First-principles data

Q: What does HSE06 give for Rb2O3(ClO4) (Amm2)?
A: The atomic volume is 19 A^3/atom.

Task: estimate the PET-OMAD-S (machine-learned potential) result for a two-dimensional crystal of Ga6 S1 Se3 Te2.
Answer: mean 2D Young's modulus 62.06 N/m

Q: What does r2SCAN give for yttrium hafnium niobium oxide (YHfNbO6) (P-1)?
A: The mass per unit volume is 6.93 g/cm^3 and the cohesive energy is 7.32 eV atom⁻¹.

Task: estimate the PBE+D3 result for matlockite-type BaFCl (P4/nmm).
Answer: calculated energy band gap 5.4 eV

Task: estimate the r2SCAN+U result for lithium beryllium chromium oxide (LiBe2CrO4) (P3m1).
Answer: highest magnetic moment on any atom 2.33 μB, volume magnetization μ0M 0.00 T and magnetic energy difference ΔE = E_other − EFM (lowest-energy other order) -121.5 meV per magnetic atom

Experimentally, MgSe (Fm-3m) has a bulk modulus of 62.8 GPa (powder, energy-dispersive X-ray diffraction under pressure).
Task: estimate the PBEsol result for rock-salt magnesium selenide (Fm-3m).
Answer: K0 65 GPa

Q: What does PET-MAD-S 1.6 (machine-learned potential) give for As1 B2 Sb1 (P-4m2) (+2.4% biaxial strain in the (001) plane)?
A: The E(ε) − E(0) is 12.93 meV atom⁻¹ and the average in-plane stress (σxx + σyy)/2 (tensile > 0) is 5.276 GPa.

Task: estimate the r2SCAN result for calcium zinc arsenide (CaZn2As2) (P-3m1) (at 6 GPa).
Answer: calculated energy band gap 0.9 eV

Task: estimate the r2SCAN result for TlFeO2 (R-3c).
Answer: mass per unit volume 7.60 g/cm^3 and cohesive energy 4.46 eV atom⁻¹

Task: estimate the PBEsol result for La2O2Se (lanthanum oxyselenide) (P-3m1).
Answer: polycrystalline shear modulus in the Voigt-Reuss-Hill approximation 51.00 GPa, E_Hill 130.9 GPa, elastic stiffness constant C11 160.3 GPa, elastic stiffness constant C12 73.46 GPa, elastic stiffness constant C13 68.24 GPa and elastic stiffness constant C33 167.4 GPa

Task: estimate the GW (G0W0@PBEsol) result for O3-NaCoO2 (R-3m).
Answer: calculated direct gap Eg,dir 1.810 eV

Q: What does r2SCAN give for Cu2O grown in a hydrogen ambient (10^0 bar, 700 °C, anion share 1) with N at a doping level of 10^18 cm⁻³ (remark: hydrogen from H2 or its compound with the anion, whichever gives it the lower chemical potential)?
A: The common logarithm of the number of holes per cubic centimeter is 19.39, the log₁₀(compensating charge density/cm⁻³) is 14.71 and the dopant chemical potential relative to saturation is 0.403 eV.